formula	symmetry	case	lab value	theory	remark	result
W3NbTa2	P4/mmm	-	-	PBEsol	-	mean atomic volume 16.5 Å3/atom
InCs6As3	P2_1/m	-	-	r²SCAN+rVV10	-	hull distance 0.0 meV atom⁻¹; cohesive energy (E_coh) 2.26 eV atom⁻¹; density 4.84 g/cm³
YSi/Ga2AsSb(110) contact	-	-	-	r²SCAN	-	interfacial energy γ -0.42 J m-2
Cmcm ZrSi2(010) on Pbca HfO2(010)	-	-	-	r²SCAN+rVV10	this method failed a lab check: work of separation	ideal work of separation 2.44 J m-2
α-FeSi2 on CdZnTe2(110)	-	-	-	r²SCAN with HSE06 band edges	this method failed a lab check: a barrier's change between two contacts on one III–V crystal; this method failed a lab check: a barrier's change between two nitrides or other such compounds on Si or Ge	Schottky barrier height for electrons 0.63 eV; Schottky barrier height for holes 0.85 eV
CoCu2GeSe4	I-4	-	CoCu2GeSe4 (tetragonal, I-42m): density 5.55 g/cm³	r²SCAN	-	hull distance 2 meV atom⁻¹; cohesive energy (E_coh) 3.64 eV atom⁻¹; density 5.60 g/cm³
Ru7B3	P63mc	-	-	PBEsol	-	enthalpy of formation -0.14 eV atom⁻¹
4H-SiC/Sc0.7La0.3O1.5 interface	-	-	-	r²SCAN with hybrid band edges	a learned potential made the glass	valence band offset (barrier for holes from 4H-SiC into Sc0.7La0.3O1.5) 2.105 eV
hexagonal MnTe(10-12) covered by tetragonal NiSi3P4(101)	-	-	-	r²SCAN+rVV10	-	ideal work of separation 1.06 J m-2; shortest interatomic distance across the interface 2.38 Å; dipole-induced potential shift at the interface 0.55 eV
NiLaB4	I4/mmm	-	-	r²SCAN	-	plasma frequency 2.45 eV; Fermi velocity vF (rms) 2.49 ×10⁵ m/s; figure of merit ρ0λ 22.3 ×10⁻¹⁶ Ω m²; smallest intraband plasma frequency 2.38 eV; ħω_p (max) 2.59 eV; ρλ product along the best axis 20.4 ×10⁻¹⁶ Ω m²
Ru2CuAl3	P4/mmm	-	-	PET-OMat-S (machine-learned potential)	-	GH 92.85 GPa; polycrystalline Young's modulus (Hill) 233.6 GPa; C11 267.3 GPa; C12 121.5 GPa; C13 96.34 GPa; C33 284.6 GPa
Ga27As26N	P1	-	-	r²SCAN	-	valence-band separation Ev1 − Ev2 0.00 eV
Y4H11F	Cm	on the lattice of La4H11F	-	r²SCAN	-	average distance from each atom to its closest neighbor 2.297 Å; ⟨d⟩ from the Y site to its 11 NNs 2.489 Å
Li2B6O9F2	Cc	free carriers (electrons)	-	HSE06 with spin–orbit coupling	-	thermopower S with 1e+18 carriers/cm³ at 600 K -530 μV K⁻¹; thermopower S with 1e+19 carriers/cm³ at 600 K -333 μV K⁻¹; thermopower S with 1e+20 carriers/cm³ at 600 K -152 μV K⁻¹; thermopower S with 1e+21 carriers/cm³ at 600 K -19 μV K⁻¹
Al2Cu2Y	I4/mmm	-	-	r²SCAN	-	ρλ along the worst axis 12.6 ×10⁻¹⁶ Ω m²
CuInY	I4mm	-	-	HSE12s	-	mean atomic volume 21.4 Å3/atom
trigonal Se	-	(10-10) biaxial strain, ε = -2%	unstrained Se (P3121): thermal conductivity 1.3 W/(m K) (in the basal plane, 300 K), thermal conductivity 4.52 W/(m K) (along c, 300 K, compiled reference value); unstrained Se (hexagonal, P3121): thermal conductivity 2.04 W/(m K) (298 K)	rev-vdW-DF2	-	lowest q = 0 optical phonon frequency ν_opt (minus sign if imaginary) 125.8 cm-1; average κL at 300 K 2.652 W/(m K); lattice thermal conductivity κ⊥ (normal to c) at 300 K 1.714 W/(m K); κL along the c axis at 300 K 4.530 W/(m K); average κL at 300 K (isotopically pure) 2.700 W/(m K)
Zr2NbSi2	P4/mbm	-	-	SevenNet-l3i5 (machine-learned potential)	-	GH 69.13 GPa; polycrystalline Young's modulus (Hill) 179.6 GPa; C11 234.3 GPa; C12 121.6 GPa; C13 104.0 GPa; C33 217.2 GPa
ZnCo2Sc2	Immm	-	-	r²SCAN+rVV10	-	mean atomic volume 15.3 Å3/atom
SnHg2I2	Cmmm	-	-	r²SCAN+rVV10	-	dip position in the reflection spectrum 420 nm; R_min at the reflectivity dip 36 %
P212121 Ag2SiO3(001) on Fm-3m Mg2Sn(110)	-	-	-	r²SCAN+rVV10	-	ideal work of separation 2.35 J m-2; shortest interatomic distance across the interface 2.00 Å; dipole-induced potential shift at the interface 0.33 eV
RbAgPbCl4	P21/m	-	-	r²SCAN+rVV10	-	mean net atomic charge of Rb from Bader analysis 0.88 e; mean net atomic charge of Ag from Bader analysis 0.52 e; mean net atomic charge of Pb from Bader analysis 1.31 e; mean net atomic charge of Cl from Bader analysis -0.68 e
EuFe4Cm3O12	Pm	-	-	r²SCAN+U	-	M_tot 13 μB per formula unit; Js 0.64 T
Mg3Nb2O8	Cmce	interstitial H	-	r²SCAN with HSE06 band edges	-	emission FWHM at 300 K for hole capture in charge state 0 0.70 eV